Simulation summary

We ran r2SCAN+rVV10 on NaTl2SbS4 [Pmn21] and found that its mean Bader charge on sodium atoms is 0.87 e, its mean Bader charge on thallium atoms is 0.60 e, its mean Bader charge on antimony atoms is 1.66 e and its mean Bader charge on sulfur atoms is -0.93 e.
We ran r2SCAN on NaCuTiSeS2 [Cmcm] and found that its 3d orbital population per Cu atom (occupied states) is 9.6, its band center ε_3d − EF of occupied Cu states is -3.18 eV, its 3d orbital population per Ti atom (occupied states) is 2.7, its band center ε_3d − EF of occupied Ti states is -3.40 eV, its 4p orbital population per Se atom (occupied states) is 4.8 and its band center ε_4p − EF of occupied Se states is -3.61 eV.
When AgAu2F12 [P-1] is calculated with r2SCAN+rVV10, the DOS effective mass m*_DOS (holes) is 14 m₀, the valence-band effective DOS at room temperature is 1.3e+21 cm⁻³ and the VB1–VB2 splitting in the spin channel of the VBM is 0.13 eV.
We ran rev-vdW-DF2 on MgScAl6 [P4/mmm] (biaxially strained by -0.5% in the (001) plane) and found that its D(E) averaged from about 0.2 eV below to about 0.2 eV above EF is 0.403 states/eV per atom, its strain-induced change in total energy is 0.402 meV atom⁻¹ and its average in-plane stress (σxx + σyy)/2 (tensile > 0) is -0.834 GPa.
When Ba2Pt4Ga3Sn [P-4m2] is calculated with r2SCAN, the plasma frequency is 4.21 eV, the √⟨v_F²⟩ is 5.38 ×10⁵ m/s, the λ × ρ0 is 16.0 ×10⁻¹⁶ Ω m², the lowest free-carrier plasma energy is 2.27 eV, the maximum plasma frequency is 4.90 eV and the electrical resistivity times electron mean free path (ρ·λ) for transport along the best axis is 11.9 ×10⁻¹⁶ Ω m².
When K4SrU3O12 [Im-3m] is calculated with r2SCAN, the mean atomic volume is 16 Å^3/atom. Experimentally, it has a volume of 16.23 Å³/atom (diffraction).
We ran r2SCAN on YAg [Cmcm] and found that its formation enthalpy is -0.3 eV/atom. Measurements on YAg (Pm-3m) find a formation enthalpy of -53.6 kJ/mol.
When CoGaRhS4 [P4122] is calculated with r2SCAN, the ρ is 5.03 g/cc.
We ran PET-OMAD-S (machine-learned potential) on a neutral C-on-B antisite (C_{B}) in V5B2C [I4/mcm] (32-atom supercell, elemental reference states) and found that its defect formation energy is 0.2 eV.
When Sr3MgGe5O14 [P321] is calculated with r2SCAN, the mean atomic volume is 13 Å^3/atom.
We ran PBEsol+D3(BJ) on Cs2AsP2 [C2/m] and found that its average electron effective mass is 0.49 m₀.
We ran HSE06 + SOC on free carriers (electrons) in SrMgBiF [P4/nmm] and found that its thermoelectric power (TEP) at room temperature with doping of 1e+18 per cubic centimetre is -350 μV/K, its thermoelectric power (TEP) at room temperature with doping of 1e+19 per cubic centimetre is -166 μV/K, its thermoelectric power (TEP) at room temperature with doping of 1e+20 per cubic centimetre is -63 μV/K and its thermoelectric power (TEP) at room temperature with doping of 1e+21 per cubic centimetre is -33 μV/K.